r²SCAN predicts that Be1 S4 Te1 Zn4 in R3m has an electron effective mass of 0.21 electron masses.

r²SCAN predicts that Ir3Si5 in P21/c has an electron density of states mass of 4.3 m_e, an effective density of conduction states at 300 K of 2.2e+20 per cm³, a distance to the next conduction band of 0.00 eV, a hole mass of 1.5 m_e, a hole density of states mass of 3.4 m_e and an effective density of valence states at 300 K of 1.6e+20 per cm³.

r²SCAN predicts that calcite-type gallium orthoborate has a density of 4.98 g/cm³, an energy above competing phases of -28 meV/atom and a cohesive energy of 5.85 eV/atom.

r²SCAN+rVV10 gives amorphous 87SiO2-7.3Al2O3-5.6La2O3 (mol%) (remark: a learned potential made the glass; the cells have voids) a Cahill-Pohl minimum thermal conductivity at 300 K of 1.0 W/(m K), a Cahill-Pohl minimum thermal conductivity at high temperature of 1.1 W/(m K), a longitudinal speed of sound of 5.55 km/s and a transverse speed of sound of 3.22 km/s.

HSE gives chalcopyrite silver aluminium diselenide a computed smallest direct gap of 2.320 eV. As measured, it has a band gap of 2.55 eV (chalcopyrite).

r²SCAN gives Ba2 Hf1 S1 Se1 Te2 in Immm (+1.6% (010) biaxial strain) a volume of 33.4 Å³ per atom.

the study of a defect (r²SCAN+rVV10, along one configuration coordinate) gives Sb at the Te position in MgCd3Te4 (magnesium cadmium telluride) in Amm2 a defect's Huang-Rhys factor of 16.3 and a room-temperature width of the acceptor's emission band of 0.30 eV.

r²SCAN predicts that the Y-Ga-Sn compound Y3Ga2Sn3 in Cmcm has a permittivity at 633 nm (ε1) of 0.36 and a permittivity at 633 nm (ε2) of 26.

SevenNet-0 (machine-learned potential) predicts that Pt substituting for Ge in stannite Cu2ZnGeS4 in I-42m (1 in 4) has a substitution energy of 0.60 eV.

r²SCAN gives Li1 Nb1 O8 P2 in C2/m a hole mass (along b) of 1.8 m_e, a hole mass (at 2° from [101]) of 7.8 m_e and a hole mass (at 2° from [10−1]) of 38 m_e.

r²SCAN+rVV10 gives PbSn3Se4 (lead tin selenide) in Cmmm a computed band gap with spin-orbit coupling of 0.06 eV.

r²SCAN+rVV10 predicts that zirconium(IV) bromide in C2/c has an electron effective mass of 2.40 electron masses.

r²SCAN+rVV10 gives Al1 H3 N1 O4 P1 in P3 a formation energy of -1.87 eV per atom.

PBEsol+D3 gives hexagonal lanthanum sesquioxide in P-3m1 a volume of 15.8 Å³ per atom. Experiment gives La2O3 (Ia-3) a volume of 18.62 Å³/atom (diffraction).

r²SCAN gives the Mg-Ir-Pt-Sn compound Mg4IrPtSn2 in P-6m2 an absorption of a small sphere in water (400 to 700 nm) of 15 μm²/μm³ and an absorption of a small sphere in water (700 to 1350 nm) of 5.7 μm²/μm³.

r²SCAN+U gives Ba4CaU3O12 in C2/m a magnetisation of 0.14 T.

r²SCAN with HSE06 band edges predicts that Sb vacancy in Ti2Pd2AlSb in I-42d has a unpaired electrons (charge +1) of 0.00, a unpaired electrons (charge 0) of 1, a unpaired electrons (charge -1) of 2 and a unpaired electrons (charge -2) of 3.

r²SCAN gives Al1 B2 In1 O6 in R-3 (T/K = 300) a lattice thermal conductivity of 19 W/(m K), an isotopically pure lattice thermal conductivity of 19 W/(m K), a lattice thermal conductivity in 100 nm grains of 11 W/(m K), a lattice thermal diffusivity of 7.0 mm²/s, an isochoric heat capacity of 2.70 MJ/(m³ K) and a heat capacity weighted anharmonic linewidth percent of frequency of 0.80.

r²SCAN gives Sr2Pd12Ge7 (strontium palladium germanide) in P-6 a mean Bader charge (Sr) of 1.38 e, a mean Bader charge (Pd) of -0.35 e and a mean Bader charge (Ge) of 0.21 e.

r²SCAN gives the Sc-Zn compound Sc5Zn in C2/m a largest spin moment within a sphere of 0.31 μB.

HSE predicts that Ba2MgFeO6 (barium magnesium iron oxide) in Fm-3m has a computed gap of one spin of 2.09 eV.

r²SCAN gives Mg2 S3 Se3 Zn4 in P2/m a volume of 18.2 Å³ per atom.

r²SCAN predicts that Pt4Ag7 in Cm has a nearest neighbours (Pt–Pt) of 2.75 Å and a nearest neighbours (Ag–Ag) of 2.76 Å.

r²SCAN predicts that SrPdF6 (strontium palladium fluoride) in R-3 has a field gradient Vzz (Sr) of 0.24 ×10²¹ V/m², a field gradient's asymmetry (Sr) of 0.00, a quadrupole coupling size (Sr) of 1.78 MHz, a highest NQR line (Sr) of 0.296 MHz, a field gradient Vzz (F) of 21.3 ×10²¹ V/m² and a field gradient's asymmetry (F) of 0.21.

r²SCAN gives bismuth sulphide in P-1 a lattice constant a of 4.052 Å, a lattice constant b of 8.969 Å and a lattice constant c of 11.30 Å.

r²SCAN predicts that IrPt2Zn3 in Cmmm has a reflectance (450 nm) of 52 %, a reflectance (550 nm) of 56 %, a reflectance (633 nm) of 59 % and a reflectance (650 nm) of 59 %.

r²SCAN+U gives Mn5VO8 (manganese vanadium oxide) in C2/m a magnetic moment of 0.29 μB per atom.

r²SCAN+rVV10 with HSE06 band edges predicts that S at the N position in C6H5Cu2N5 in P21/c (Wyckoff position 4e at (0.29, 0.06, 0.78), chemical potentials fixed by the host's decomposition products) (remark: further charges may be stable) has a formation energy with Fermi level at valence band top (charge 0) of 2.37 eV.

r²SCAN+U gives CsIn2NpCl6 (cesium indium neptunium chloride) in R3 a computed least direct gap of 2.83 eV and a computed band gap with spin-orbit coupling of 2.73 eV.

r²SCAN+U predicts that Zn2Mn(PO4)2 in P21/c (at 600 K) has a lattice thermal conductivity of 1.3 W/(m K), an isotopically pure lattice thermal conductivity of 1.3 W/(m K), a lattice thermal conductivity in 100 nm grains of 1.2 W/(m K), a lattice thermal diffusivity of 0.44 mm²/s, an isochoric heat capacity of 2.87 MJ/(m³ K) and a heat capacity weighted anharmonic linewidth percent of frequency of 7.8.

GGA-PBEsol predicts that TmCuGe (thulium copper germanide) in P63mc has a volume of 18.3 Å³ per atom.

r²SCAN predicts that SbP4O12 in C2/c has a formation energy of -2.04 eV per atom.